DFT results

D019 MoCo3; r2SCAN; formation energy from the elements: 0.10 eV atom⁻¹; vs measured: formation enthalpy -21.2 kJ/mol (298 K, solid-electrolyte emf data)
Mg2YPd5 (I4/mmm), substitutional indium impurity at the magnesium site (In_Mg), substitution level 1/8; r2SCAN+SOC (remark: doubtful: it includes the strain energy of another functional's geometry); substitution energy: 0.05 eV
rock-salt magnesium sulphide (Fm-3m), substitutional fluorine impurity at the sulfur site (F_S), Δμ at the growth limit of lowest defect ΔH_f; r2SCAN with HSE06 band edges; formation energy at the VBM for charge state +1: -1.61 eV
FeNiPt2 (P4/mmm); r2SCAN; saturation magnetization: 1.04 T; spin polarization at the Fermi level: -68 %
sulvanite-type Cu3VTe4 (P-43m), interstitial Cu, in the growth that favours it most; r2SCAN+rVV10 with HSE06 band edges; formation energy at the VBM for charge state +1: 0.01 eV; formation energy at the VBM for charge state 0: 0.71 eV
YNiF5 (C2/c); r2SCAN+U; calculated smallest direct band-gap energy E_g,dir: 5.31 eV; calculated band gap including spin-orbit coupling: 5.25 eV
Al2SiSe (I-42d); r2SCAN; calculated VBM–CBM gap: 1.46 eV
platinum monobromide (R-3m); r2SCAN+rVV10; first-neighbor distance r(Pt–Br): 2.58 Å; d_NN(Pt–Pt): 2.58 Å
Zn5Ga6Al (C2/m); r2SCAN; L*: 92; redness (a*): -1; b*: -4; chroma C*: 4
La4SbS3 (Pmmm); r2SCAN+rVV10; N(E_F): 0.52 per eV per atom
CuPd3O6 (Cmmm); r2SCAN (remark: elastically unstable); ρ_calc: 7.27 g cm⁻³
MgCd3S3Se (P3m1); HSE03; calculated VBM–CBM gap: 1.82 eV
Mg2Rh6N (Fm-3m); r2SCAN; N(E_F): 0.66 per eV per atom
Cu2GeSiAs4 (I-4); r2SCAN; average Bader volume of Cu: 15.4 Å^3; average Bader volume of Ge: 19.4 Å^3; average Bader volume of Si: 14.6 Å^3; average Bader volume of As: 25.4 Å^3
Ba4SeS3 (Cmmm); r2SCAN+rVV10; c_v at 298 K: 0.266 J/g·K
MgBeTe2 (I-42d), positive charge carriers (holes); r2SCAN + SOC; maximum PF/τ at 300 K: 6.7 ×10¹⁰ W/(m K² s); maximum PF/τ at 600 K: 20 ×10¹⁰ W/(m K² s); maximum PF/τ at 900 K: 35 ×10¹⁰ W/(m K² s)
film of YSb(100) [Fm-3m] on LaMg3(110) [Fm-3m]; r2SCAN+rVV10; ideal work of separation (W_sep): 1.30 J/m2; shortest nearest-neighbour distance across the interface: 2.87 Å; interfacial contact potential: 0.418 eV
BaPt(AsO4)2 (P-3); r2SCAN; As 4p PDOS per atom integrated over occupied states: 1.2; occupied As 4p band center relative to the valence band maximum: -5.11 eV; O 2p PDOS per atom integrated over occupied states: 5.0; occupied O 2p band center relative to the valence band maximum: -3.01 eV
Ca2IrB (R3m); r2SCAN+rVV10; calculated band gap including spin-orbit coupling: 0.00 eV
film of FePt(001) [P4/mmm] on CaMoO4(001) [I4_1/a]; r2SCAN+rVV10 (remark: this method failed a lab check: work of separation); ideal work of separation (W_sep): 1.46 J/m2
Ca3Hf2SnN6 (C2/m); r2SCAN; isotropic aggregate V_S: 4.120 km s⁻¹; Debye temperature from elastic constants: 575.9 K
L10 MnPd; r2SCAN; thermal pressure coefficient along the a axis at 300 K: 5.3 MPa/K; temperature derivative of thermal pressure in the b direction at 300 K: 5.3 MPa/K; temperature derivative of thermal pressure in the c direction at 300 K: 4.9 MPa/K
hexagonal zinc metatitanate, +1% strain along [0001], no Poisson relaxation; revTPSS; electron effective mass: 2.76 m_e
C18H16Cl2N4O2S2 (P-1); r2SCAN+rVV10; average QTAIM charge of C: 0.29 e; average QTAIM charge of H: 0.18 e; average QTAIM charge of O: -1.21 e; average QTAIM charge of N: -1.30 e; average QTAIM charge of S: -0.02 e; average QTAIM charge of Cl: -0.23 e